B20 CoSi: calculated and measured properties

C12. Calculations give 159 GPa with PBEsol, 141 GPa with HSE06, 161 GPa with r2SCAN, 165 GPa with r²SCAN+D3, 141 GPa with BEEF-vdW, 136 GPa with B3LYP, 134.1 GPa with PET-MAD-S 1.6 (machine-learned potential), 164 GPa with r²SCAN+D4, 150 GPa with vdW-DF3-opt2, 165.7 GPa with LDA, 151 GPa with PBE0, 148.9 GPa with PET-OMAD-S (machine-learned potential), 145.5 GPa with PBE and 115 GPa with vdW-DF2. In the lab it is 133.2 GPa (single crystal, 6.5 K, sound velocities) and 131.3 GPa (single crystal, 300 K).

C11. Calculations give 367.7 GPa with PBE, 366 GPa with BEEF-vdW, 427 GPa with LDA, 348 GPa with r²SCAN0, 266 GPa with vdW-DF2, 321 GPa with B3LYP, 337.5 GPa with SevenNet-0 (machine-learned potential), 410 GPa with OFR2, 342 GPa with HSE06, 332 GPa with PBE0, 370 GPa with rev-vdW-DF2, 359 GPa with rVV10, 418 GPa with r2SCAN and 407.4 GPa with PBEsol. In the lab it is 354.3 GPa (single crystal, 6.5 K, sound velocities).

Entropy at 300 K. Calculations give 40.18 J/(K mol CoSi) with PBEsol, 41.18 J/(K mol CoSi) with PET-OMAD-S (machine-learned potential) and 39.54 J/(K mol CoSi) with r2SCAN. Measurements give 10.3 cal/(mol K) (standard entropy, single crystal, 298 K), 43.1 J/(mol K) (standard entropy) and 10.2 cal/(mol K) (standard entropy, 298 K).

Lattice constant a. Calculations give 4.503 Å with BLYP, 4.35 Å with LDA, 4.333 Å with HSEsol, 4.386 Å with PBEsol, 4.444 Å with HSE06, 4.441 Å with PBE0, 4.381 Å with PBE+D3, 4.43 Å with PBE, 4.378 Å with AM05, 4.383 Å with r2SCAN, 4.436 Å with BEEF-vdW, 4.406 Å with r²SCAN-L, 4.458 Å with RPBE and 4.451 Å with revPBE. Measurements give 4.444 Å (cubic chiral B20 (FeSi type), single crystal, 300 K, single-crystal X-ray diffraction) and 4.447 Å (FeSi type (B20), X-ray diffraction).

Debye temperature. Calculations give 653.6 K with PBEsol, 668.5 K with HSE06, 507.9 K with GFN1-xTB (tight binding), 675.3 K with AM05, 625.3 K with PET-OMat-S (machine-learned potential), 664.1 K with r2SCAN, 631.4 K with PET-MAD-S 1.6 (machine-learned potential), 632.4 K with PET-OMAD-S (machine-learned potential), 669.6 K with LDA and 627 K with PBE. Experiment gives 625 K (B20, from elastic constants) and 510 K (calorimetric).